First-principles data

formula  space group  case  functional  calculated minimum direct band gap [eV]  measured
wurtzite ZnS  P63mc  +0.8% biaxial strain in the (0001) plane  HSE03  3.306  unstrained ZnS (2H, P63mc): band gap = 3.91 eV (2 K, gap at Gamma)
rock-salt LiBr  Fm-3m  at 15 GPa  DFT (PBE)  6.162  LiBr (Fm-3m) at ambient pressure: band gap = 7.6 eV
ZnSe  -  -1.6% [001] uniaxial strain  HSE06@PBE  2.353  unstrained ZnSe (zincblende, F-43m): band gap = 2.7 eV (298 K)
hexagonal Na3P  P63/mmc  +2% biaxial strain in the (0001) plane  HSE06@PBE  1.066  -
SnWO5  Pm  +3.6% uniaxial strain along [001], other dimensions held  DFT (PBE)  1.312  -
SnSiO4  I-4  -  HSE03  5.044  -
Al3AsSb2  P3m1  -1.5% uniaxial strain along [0001]  HSE06@PBE  1.056  -
MgS₂  Pa3̄, cubic  -  HSE06@PBE  3.732  -
marcasite-type FeSe₂  Pnnm, orthorhombic  +1% [001] uniaxial strain  HSEsol  2.098  -
half-Heusler CoTiSb  -  -  GLLB-SC  2.294  -
ordered GaSe₀.₅S₀.₅  -  freestanding sheet, bilayer, 0° twist, S atop Ga  HSE06@PBE  2.555  -
zinc-blende BeS  F-43m  (110) surface, 5.2 Å film  HSE06@PBE  3.653  -
TiZr₂HfO₈  C222, orthorhombic  +1.6% [001] uniaxial strain  PBEsol0  5.258  -
ordered Mg₀.₅Zn₀.₅Se  Cm, monoclinic  under biaxial strain of -0.8% in the (100) plane  DFT (PBEsol)  1.904  -
ZnTe  -  -  HSEsol  2.121  band gap = 2.25 eV (cubic, 300 K)
rock-salt NaCl  Fm-3m  at 2 GPa  DFT (PBEsol)  5.277  NaCl (NaCl structure, Fm-3m) at ambient pressure: band gap = 8.5 eV (approximate value)